Simulation summary

With PET-OMat-S (machine-learned potential), we obtain for Pt2CoNiCu2Al4 [Cm] a cell volume per atom of 14.7 Å³ per atom.
With r2SCAN+rVV10 with HSE06 band edges, we obtain for Pnnm RuP2(010) on Fm-3m RbI(110) a VBM of the film relative to the substrate of 1.03 eV and a CBM of the film relative to the substrate of -2.53 eV.
With r2SCAN, we obtain for CePt2In7 [I4/mmm] a max. atomic-sphere spin moment m_s of 0.97 μB. When it is measured, the ordered moment is 0.45 μB (for Ce, at 2 K, by neutron diffraction, on a single crystal).
With r2SCAN, we obtain for Li14MgSi4 [I-42d] an energy above hull (E_hull) of 0.0 meV per atom, a cohesion energy of 2.51 eV per atom and a volumetric mass density of 1.28 g/cm³.
Calculations on a nitrogen-for-oxygen substitution (NO) in orthorhombic Sb2O3 [Pccn] (atomic position 8e: 0.15, 0.06, 0.86) with HSE06 yield a trap level E_t − E_v (1-/1+) of 0.71 eV and a trap depth E_c − E_t (1-/1+) of 2.48 eV.
With r2SCAN+U+rVV10, we obtain for SrAg2MnBr8 [P2/m] a cell volume per atom of 28.9 Å³ per atom.
Calculations on conduction-band electrons in Ca2AgTaO6 [P2_1/m] with HSE06 with spin–orbit coupling yield a thermoelectric power (TEP) at 900 K with doping of 1e+18 per cubic centimetre of -716 μV/K, a thermoelectric power (TEP) at 900 K with doping of 1e+19 per cubic centimetre of -519 μV/K, a thermoelectric power (TEP) at 900 K with doping of 1e+20 per cubic centimetre of -323 μV/K and a thermoelectric power (TEP) at 900 K with doping of 1e+21 per cubic centimetre of -143 μV/K.
Calculations on AuAsTe [Pca2_1] with HSE06 with spin–orbit coupling yield a Seebeck coefficient along a at zero doping and T = 600 K of 26 μV/K, a Seebeck coefficient along a at zero doping and T = 900 K of 41 μV/K, a thermopower S (undoped, b direction, 600 K) of -169 μV/K, a thermopower S (undoped, b direction, 900 K) of -177 μV/K, a thermoelectric power of the undoped crystal parallel to the c axis at 600 K of -275 μV/K and a thermoelectric power of the undoped crystal parallel to the c axis at 900 K of -176 μV/K.
Calculations on Ge–Sb–Se glass (38 at.% Ge, 23 at.% Sb and 39 at.% Se) with r2SCAN+rVV10 (remark: a learned potential made the glass; its conductivities tend to be high) yield a Cahill–Pohl κ_min at 300 K of 0.34 W/m·K, a Cahill–Pohl κ_min(T → ∞) of 0.35 W/m·K, a longitudinal sound velocity of 2.77 km s⁻¹ and a transverse sound velocity v_t of 1.53 km s⁻¹.
Calculations on Ca3TaTi2O9 [P-3m1] with PBEsol+DMFT yield a largest long-lived d-shell local moment in the paramagnetic state of 0.152 μB, a largest instantaneous d-electron local moment of 1.250 μB and a QP mass enhancement of 1.225.
Calculations on ZrNbW4 [F-43m] with r2SCAN yield an unscreened Drude ħω_p of 4.92 eV, a lowest plasmon energy of 21.02 eV, a solar absorptance of an opaque sample of 42 %, a luminous transmittance of a 10 nm thick film of 12 % and an average interband ε₂ between 800 and 2500 nm of 22.
With r2SCAN, we obtain for Sc5Co4Si10 [P4/mbm] an interband ε_2 at 0.5 eV of 52, an interband ε_2 at 0.75 eV of 29, an interband ε_2 at 1 eV of 25, an interband ε_2 at 1.25 eV of 24, an interband ε_2 at 1.5 eV of 24 and an interband ε_2 at 2 eV of 19.
Calculations on OsO4 [I-42m] with r2SCAN+rVV10 yield a zz component of the O electric-field-gradient tensor in its principal axis system of 4.50 ×10²¹ V/m², an asymmetry parameter of the electric field gradient at O of 0.01, an unsigned quadrupole coupling constant (QCC) of O of 2.79 MHz and a max. NQR freq. (O) of 0.836 MHz.
Calculations on ordered Zr3Al0.5Ga0.5Se [Amm2] with HSE06 yield a ΔH_f of -0.82 eV per atom.
With r2SCAN, we obtain for FeCo3Cd4 [P4/mmm] a computed band gap of 0.00 eV.
Calculations on a cubic PtSn2 (111)/hexagonal LaZn5 (0001) junction with r2SCAN+rVV10 yield a work per unit area to separate the interface into two free surfaces of 1.82 J/m², a shortest film–substrate distance of 2.67 Å and a CPD of -0.39 eV.